KNaEuNbO$_5$ (P4/nmm) | r2SCAN | isochoric heat capacity (50 K): 37.8 J/(mol K) | isochoric heat capacity (100 K): 90.9 J/(mol K) | isochoric heat capacity (200 K): 152.1 J/(mol K) | isochoric heat capacity (298 K): 181.8 J/(mol K) | isochoric heat capacity (600 K): 211.5 J/(mol K) | isochoric heat capacity (1000 K): 219.6 J/(mol K)
Cs$_2$CrF$_6$ (Fm-3m) | r2SCAN+U | isochoric heat capacity (50 K): 75.6 J/(mol K) | isochoric heat capacity (100 K): 119.7 J/(mol K) | isochoric heat capacity (200 K): 170.1 J/(mol K) | isochoric heat capacity (298 K): 193.5 J/(mol K) | isochoric heat capacity (600 K): 215.1 J/(mol K) | isochoric heat capacity (1000 K): 221.4 J/(mol K)
Sr(VO)$_2$(PO$_4$)$_2$ (Fdd2) | r2SCAN+U | isochoric heat capacity (50 K): 28 J/(mol K) | isochoric heat capacity (100 K): 94 J/(mol K) | isochoric heat capacity (200 K): 192 J/(mol K) | isochoric heat capacity (298 K): 249 J/(mol K) | isochoric heat capacity (600 K): 327 J/(mol K) | isochoric heat capacity (1000 K): 354 J/(mol K)
BeIn$_2$S$_4$ (I-42m) | r2SCAN | isochoric heat capacity (50 K): 41.3 J/(mol K) | isochoric heat capacity (100 K): 81.2 J/(mol K) | isochoric heat capacity (200 K): 130.9 J/(mol K) | isochoric heat capacity (298 K): 150.5 J/(mol K) | isochoric heat capacity (600 K): 168.0 J/(mol K) | isochoric heat capacity (1000 K): 172.2 J/(mol K)
α-cobalt(II) sulfate (CoSO4) | r2SCAN+U | isochoric heat capacity (50 K): 13.8 J/(mol K) | isochoric heat capacity (100 K): 41.4 J/(mol K) | isochoric heat capacity (200 K): 76.2 J/(mol K) | isochoric heat capacity (298 K): 97.2 J/(mol K) | isochoric heat capacity (600 K): 128.4 J/(mol K) | isochoric heat capacity (1000 K): 141.0 J/(mol K); vs expt.: heat capacity = 103 J/(mol K) (298.15 K, low-temperature calorimetry by Weller)
filled skutterudite LaRu4As12 (Im-3) | r2SCAN | isochoric heat capacity (50 K): 88 J/(mol K) | isochoric heat capacity (100 K): 243 J/(mol K) | isochoric heat capacity (200 K): 364 J/(mol K) | isochoric heat capacity (298 K): 394 J/(mol K) | isochoric heat capacity (600 K): 416 J/(mol K) | isochoric heat capacity (1000 K): 422 J/(mol K)
Sm3SbO3 (C2/m) | r2SCAN | isochoric heat capacity (50 K): 47.6 J/(mol K) | isochoric heat capacity (100 K): 91.7 J/(mol K) | isochoric heat capacity (200 K): 135.1 J/(mol K) | isochoric heat capacity (298 K): 153.3 J/(mol K) | isochoric heat capacity (600 K): 168.7 J/(mol K) | isochoric heat capacity (1000 K): 172.2 J/(mol K)
Ca2NiMnO6 (P312) | r2SCAN+U | isochoric heat capacity (50 K): 17 J/(mol K) | isochoric heat capacity (100 K): 61 J/(mol K) | isochoric heat capacity (200 K): 139 J/(mol K) | isochoric heat capacity (298 K): 184 J/(mol K) | isochoric heat capacity (600 K): 230 J/(mol K) | isochoric heat capacity (1000 K): 242 J/(mol K)
Cs$_3$Co$_2$F$_9$ (C2/c) | r2SCAN+U | isochoric heat capacity (50 K): 108 J/(mol K) | isochoric heat capacity (100 K): 192 J/(mol K) | isochoric heat capacity (200 K): 276 J/(mol K) | isochoric heat capacity (298 K): 309 J/(mol K) | isochoric heat capacity (600 K): 337 J/(mol K) | isochoric heat capacity (1000 K): 344 J/(mol K)
Ti2In2N (R-3m) | r2SCAN | isochoric heat capacity (50 K): 29.0 J/(mol K) | isochoric heat capacity (100 K): 62.5 J/(mol K) | isochoric heat capacity (200 K): 95.0 J/(mol K) | isochoric heat capacity (298 K): 108.0 J/(mol K) | isochoric heat capacity (600 K): 120.0 J/(mol K) | isochoric heat capacity (1000 K): 123.0 J/(mol K)
C8H8Cl2CoN4 (I4122) | r2SCAN+rVV10 | isochoric heat capacity (50 K): 55 J/(mol K) | isochoric heat capacity (100 K): 120 J/(mol K) | isochoric heat capacity (200 K): 186 J/(mol K) | isochoric heat capacity (298 K): 242 J/(mol K) | isochoric heat capacity (600 K): 375 J/(mol K) | isochoric heat capacity (1000 K): 460 J/(mol K)
Fr$_2$NaCmBr$_6$ (Fm-3m) | r2SCAN+rVV10 | isochoric heat capacity (50 K): 1.98 k_B per atom | isochoric heat capacity (100 K): 2.59 k_B per atom | isochoric heat capacity (200 K): 2.87 k_B per atom | isochoric heat capacity (298 K): 2.95 k_B per atom | isochoric heat capacity (600 K): 2.98 k_B per atom | isochoric heat capacity (1000 K): 2.99 k_B per atom
CaNiF$_6$ (R-3) | r2SCAN+U | isochoric heat capacity (50 K): 34.4 J/(mol K) | isochoric heat capacity (100 K): 73.6 J/(mol K) | isochoric heat capacity (200 K): 130.4 J/(mol K) | isochoric heat capacity (298 K): 159.2 J/(mol K) | isochoric heat capacity (600 K): 187.2 J/(mol K) | isochoric heat capacity (1000 K): 195.2 J/(mol K)
KNa$_2$BO$_3$ (Pmmn) | r2SCAN | isochoric heat capacity (50 K): 25.9 J/(mol K) | isochoric heat capacity (100 K): 68.6 J/(mol K) | isochoric heat capacity (200 K): 110.6 J/(mol K) | isochoric heat capacity (298 K): 130.2 J/(mol K) | isochoric heat capacity (600 K): 156.8 J/(mol K) | isochoric heat capacity (1000 K): 167.3 J/(mol K)
Ba$_2$Se$_3$ (C2/m) | r2SCAN+rVV10 | isochoric heat capacity (50 K): 68.0 J/(mol K) | isochoric heat capacity (100 K): 103.5 J/(mol K) | isochoric heat capacity (200 K): 119.0 J/(mol K) | isochoric heat capacity (298 K): 122.0 J/(mol K) | isochoric heat capacity (600 K): 124.0 J/(mol K) | isochoric heat capacity (1000 K): 124.5 J/(mol K)
Ca4Ti3O10 (Pbca) | r2SCAN | isochoric heat capacity (50 K): 37 J/(mol K) | isochoric heat capacity (100 K): 129 J/(mol K) | isochoric heat capacity (200 K): 267 J/(mol K) | isochoric heat capacity (298 K): 333 J/(mol K) | isochoric heat capacity (600 K): 396 J/(mol K) | isochoric heat capacity (1000 K): 413 J/(mol K); vs expt.: heat capacity = 337.76 J/(mol K) (298 K)
SrHgO2 (R-3m) | r2SCAN | isochoric heat capacity (50 K): 29.6 J/(mol K) | isochoric heat capacity (100 K): 52.4 J/(mol K) | isochoric heat capacity (200 K): 75.2 J/(mol K) | isochoric heat capacity (298 K): 85.2 J/(mol K) | isochoric heat capacity (600 K): 95.2 J/(mol K) | isochoric heat capacity (1000 K): 98.0 J/(mol K)
Ag$_5$In$_2$Cl$_{12}$ (C2/m) | r2SCAN+rVV10 | isochoric heat capacity (50 K): 200 J/(mol K) | isochoric heat capacity (100 K): 338 J/(mol K) | isochoric heat capacity (200 K): 429 J/(mol K) | isochoric heat capacity (298 K): 452 J/(mol K) | isochoric heat capacity (600 K): 467 J/(mol K) | isochoric heat capacity (1000 K): 471 J/(mol K)
CuHo₂B₄O₁₀ (P2₁/c) | r2SCAN | isochoric heat capacity (50 K): 27 J/(mol K) | isochoric heat capacity (100 K): 80 J/(mol K) | isochoric heat capacity (200 K): 177 J/(mol K) | isochoric heat capacity (298 K): 250 J/(mol K) | isochoric heat capacity (600 K): 357 J/(mol K) | isochoric heat capacity (1000 K): 398 J/(mol K)
K₂IrCl₅·H₂O (Pnma) | r2SCAN | isochoric heat capacity (50 K): 80 J/(mol K) | isochoric heat capacity (100 K): 144 J/(mol K) | isochoric heat capacity (200 K): 199 J/(mol K) | isochoric heat capacity (298 K): 220 J/(mol K) | isochoric heat capacity (600 K): 243 J/(mol K) | isochoric heat capacity (1000 K): 254 J/(mol K)
Y$_2$Ru$_2$Al (Immm) | r2SCAN | isochoric heat capacity (50 K): 44.5 J/(mol K) | isochoric heat capacity (100 K): 86.0 J/(mol K) | isochoric heat capacity (200 K): 111.5 J/(mol K) | isochoric heat capacity (298 K): 118.5 J/(mol K) | isochoric heat capacity (600 K): 123.0 J/(mol K) | isochoric heat capacity (1000 K): 124.0 J/(mol K)
GaSiPS (P3m1) | r2SCAN+rVV10 | isochoric heat capacity (50 K): 16.8 J/(mol K) | isochoric heat capacity (100 K): 40.4 J/(mol K) | isochoric heat capacity (200 K): 71.6 J/(mol K) | isochoric heat capacity (298 K): 84.4 J/(mol K) | isochoric heat capacity (600 K): 95.6 J/(mol K) | isochoric heat capacity (1000 K): 98.0 J/(mol K)
CaSmCuO$_3$Cl (P4/nmm) | r2SCAN | isochoric heat capacity (50 K): 28.7 J/(mol K) | isochoric heat capacity (100 K): 77.0 J/(mol K) | isochoric heat capacity (200 K): 127.4 J/(mol K) | isochoric heat capacity (298 K): 148.4 J/(mol K) | isochoric heat capacity (600 K): 167.3 J/(mol K) | isochoric heat capacity (1000 K): 171.5 J/(mol K)
ordered MoTe₀.₅Se₀.₅S (P3m1) | r2SCAN+rVV10 | isochoric heat capacity (50 K): 12.9 J/(mol K) | isochoric heat capacity (100 K): 34.8 J/(mol K) | isochoric heat capacity (200 K): 58.5 J/(mol K) | isochoric heat capacity (298 K): 66.6 J/(mol K) | isochoric heat capacity (600 K): 72.6 J/(mol K) | isochoric heat capacity (1000 K): 74.1 J/(mol K)